{"formula": "Bi3InTe6", "sg": "R3m", "xc": "r²SCAN+rVV10", "remark": "without LO-TO splitting", "maximum zone-center phonon frequency (no LO-TO splitting) [cm^-1]": 153}
{"formula": "Ta2MoVS8", "sg": "No. 25", "xc": "rVV10", "remark": "without LO-TO splitting", "maximum zone-center phonon frequency (no LO-TO splitting) [cm^-1]": 389}
{"formula": "magnesium indium selenide (MgIn2Se4)", "sg": "No. 121", "xc": "PET-MAD-S 1.6 (machine-learned potential)", "remark": "without LO-TO splitting", "maximum zone-center phonon frequency (no LO-TO splitting) [cm^-1]": 287}
{"formula": "CaPa2MoO8", "sg": "No. 65", "xc": "r2SCAN", "remark": "has imaginary modes; without LO-TO splitting", "maximum zone-center phonon frequency (no LO-TO splitting) [cm^-1]": 717}
{"formula": "SrCaAu2Ga2", "sg": "P-3m1", "xc": "PET-OMAD-S (machine-learned potential)", "remark": "without LO-TO splitting", "maximum zone-center phonon frequency (no LO-TO splitting) [cm^-1]": 205}
{"formula": "KSbP2Se6", "sg": "P21", "xc": "r²SCAN+rVV10", "remark": "without LO-TO splitting", "maximum zone-center phonon frequency (no LO-TO splitting) [cm^-1]": 517}
{"formula": "TiNiCo2", "sg": "No. 123", "xc": "SevenNet-l3i5 (machine-learned potential)", "remark": "doubtful: it relaxed to a cell whose proportions differ from the given one's by over 8%; without LO-TO splitting", "maximum zone-center phonon frequency (no LO-TO splitting) [cm^-1]": 286}
{"formula": "AgFeP2O7", "sg": "No. 14", "xc": "r²SCAN+U", "remark": "without LO-TO splitting", "maximum zone-center phonon frequency (no LO-TO splitting) [cm^-1]": 1231}
{"formula": "chalcopyrite copper gallium sulfide", "observed": "highest zone-centre phonon 372 cm⁻¹ (chalcopyrite, Raman spectroscopy)", "xc": "PBE0", "remark": "without LO-TO splitting", "maximum zone-center phonon frequency (no LO-TO splitting) [cm^-1]": 367}
{"formula": "melilite-type K2CoV2O7", "xc": "r²SCAN+U", "remark": "without LO-TO splitting", "maximum zone-center phonon frequency (no LO-TO splitting) [cm^-1]": 936}
{"formula": "cubic CaHfF6", "xc": "PBEsol", "remark": "doubtful: two programs disagree under PBEsol; without LO-TO splitting", "maximum zone-center phonon frequency (no LO-TO splitting) [cm^-1]": 642}
{"formula": "NiPd2In3", "sg": "No. 164", "case": "at the lattice parameters of Pd2PtIn3", "xc": "SevenNet-0 (machine-learned potential)", "remark": "without LO-TO splitting", "maximum zone-center phonon frequency (no LO-TO splitting) [cm^-1]": 124}
{"formula": "CsRb3Se2", "sg": "P-4m2", "xc": "HSE06", "remark": "without LO-TO splitting", "maximum zone-center phonon frequency (no LO-TO splitting) [cm^-1]": 107}
{"formula": "HfZrTiS6", "sg": "P312", "xc": "optB88-vdW", "remark": "without LO-TO splitting", "maximum zone-center phonon frequency (no LO-TO splitting) [cm^-1]": 336}
{"formula": "ScAgZnAl", "sg": "No. 216", "xc": "LDA", "remark": "without LO-TO splitting", "maximum zone-center phonon frequency (no LO-TO splitting) [cm^-1]": 248}
{"formula": "Au2ZnSiTe4", "sg": "No. 82", "xc": "r2SCAN", "remark": "without LO-TO splitting", "maximum zone-center phonon frequency (no LO-TO splitting) [cm^-1]": 325}
{"formula": "Cu6ZrWS8", "sg": "No. 216", "xc": "r2SCAN", "remark": "without LO-TO splitting", "maximum zone-center phonon frequency (no LO-TO splitting) [cm^-1]": 439}
{"formula": "Mg5SSeTe3", "sg": "No. 160", "case": "[0001] axis strained uniaxially by -0.8%", "xc": "r2SCAN", "remark": "without LO-TO splitting", "maximum zone-center phonon frequency (no LO-TO splitting) [cm^-1]": 373}
{"formula": "NbVAu2", "sg": "No. 123", "case": "(110) in-plane biaxial strain of +1.5%, no out-of-plane cell relaxation", "xc": "r2SCAN", "remark": "without LO-TO splitting", "maximum zone-center phonon frequency (no LO-TO splitting) [cm^-1]": 185}
{"formula": "BaPb5", "sg": "No. 191", "case": "at the lattice parameters of BaSn5", "xc": "r2SCAN", "remark": "without LO-TO splitting", "maximum zone-center phonon frequency (no LO-TO splitting) [cm^-1]": 113}
{"formula": "lead tetraborate (PbB4O7)", "sg": "No. 31", "xc": "r2SCAN", "remark": "without LO-TO splitting", "maximum zone-center phonon frequency (no LO-TO splitting) [cm^-1]": 1332}
{"formula": "Rh3Co5", "sg": "No. 119", "xc": "PET-OMat-S (machine-learned potential)", "remark": "without LO-TO splitting", "maximum zone-center phonon frequency (no LO-TO splitting) [cm^-1]": 223}
{"formula": "monoclinic double perovskite Sr2SmNbO6", "xc": "r2SCAN", "remark": "without LO-TO splitting", "maximum zone-center phonon frequency (no LO-TO splitting) [cm^-1]": 769}
{"formula": "GaAl3N4", "sg": "No. 115", "case": "ε_biax = -1% in the (100) plane", "xc": "r2SCAN", "remark": "without LO-TO splitting", "maximum zone-center phonon frequency (no LO-TO splitting) [cm^-1]": 850}